DFT results

Q: What does HSE06 give for BaVO₃F (#62)?
A: The theoretical Eg^dir is 4.48 eV.

Q: What does HSE06 give for CsK2YCl6 (Fm-3m)?
A: The theoretical Eg^dir is 5.59 eV.

Q: What does HSE06 give for PdIBr (Pc)?
A: The theoretical Eg^dir is 1.58 eV.

Q: What does r2SCAN0 give for phenakite-type lithium tetrafluoroberyllate?
A: The theoretical Eg^dir is 11.34 eV, the ρ is 2.23 g/cm3 and the ΔE vs. competing phases is -10 meV atom⁻¹.

Q: What does HSE06 give for RbAuS (#15)?
A: The theoretical Eg^dir is 2.82 eV.

Task: estimate the HSE06 result for smithsonite (zinc carbonate).
Answer: theoretical Eg^dir 6.82 eV

Q: What does HSE06 give for Sr₂ScTaN₄ (#10)?
A: The theoretical Eg^dir is 0.63 eV, the ρ is 6.97 g/cm3 and the ΔE vs. competing phases is 180 meV atom⁻¹.

Experimentally, Ga2O3 (R-3c) has a smallest direct gap of 5.3 eV (α (corundum)).
Q: What does r2SCAN give for alpha-gallia?
A: The theoretical Eg^dir is 3.81 eV.

Q: What does r2SCAN give for BaUO₂Br₆ (#1)?
A: The theoretical Eg^dir is 1.52 eV.

Measurements on YVO4 (zircon, I41/amd) find a band gap of 3.8 eV (single crystal, optical absorption and reflectance).
Task: estimate the HSE06 result for scheelite-type yttrium orthovanadate (#88).
Answer: theoretical Eg^dir 4.40 eV

Task: estimate the HSE06 result for Sr₂InTa₃O₁₁ (#176).
Answer: theoretical Eg^dir 5.63 eV, theoretical band gap including spin-orbit coupling 5.48 eV, ρ 7.92 g/cm3 and ΔE vs. competing phases 35 meV atom⁻¹

Q: What does HSE06 give for TmBS3 (P63/m) (remark: 4f levels left out)?
A: The theoretical Eg^dir is 2.98 eV.

Experiment gives NbBr5 (phase not stated) a density of 4.36 g/cm³.
Q: What does HSE06+D3 give for NbBr5 (P63/mmc)?
A: The theoretical Eg^dir is 2.97 eV, the ρ is 3.82 g/cm3 and the ΔE vs. competing phases is 61 meV atom⁻¹.

Q: What does HSE06 give for KAg2PS4 (I-42m)?
A: The theoretical Eg^dir is 2.64 eV.

Task: estimate the HSE06 result for chalcopyrite lithium aluminum telluride.
Answer: theoretical Eg^dir 3.13 eV

Q: What does HSE06 give for YCuSe₂ (#156)?
A: The theoretical Eg^dir is 2.53 eV.

Q: What does HSE06 give for LaLuY₂O₆ (#146)?
A: The theoretical Eg^dir is 5.99 eV and the ρ is 6.56 g/cm3.

Q: What does HSE06 give for BaAu₂Se₂ (#69)?
A: The theoretical Eg^dir is 1.55 eV.

Task: estimate the HSE06 result for rubidium tin bromide (#62).
Answer: theoretical Eg^dir 1.56 eV and theoretical band gap including spin-orbit coupling 1.34 eV

Task: estimate the HSE06 result for Rb₂W₃Mo₃Te₆ (#174).
Answer: theoretical Eg^dir 0.66 eV

Q: What does HSE06 give for AgInOCl₂ (#63)?
A: The theoretical Eg^dir is 2.68 eV.

Task: estimate the HSE06 result for Y4BiO4Cl (C2/m).
Answer: theoretical Eg^dir 0.28 eV

Q: What does HSE06 give for Pb₂OIF (#67)?
A: The theoretical Eg^dir is 3.58 eV.

Task: estimate the HSE06 result for Sr(N3)2 (I4/mmm).
Answer: theoretical Eg^dir 4.13 eV